First-principles data

According to DFT-HSE06, kotoite (magnesium orthoborate) has an electronic permittivity of 2.71, a refractive index of 1.65, a birefringence of 0.021, a reflectance below the gap of 0.060 and an electronic polarisability of 8.84 Å³ per formula unit. In experiments on it, the refractive index is 1.673 (at 589 nm, greatest principal value, optical mineralogy).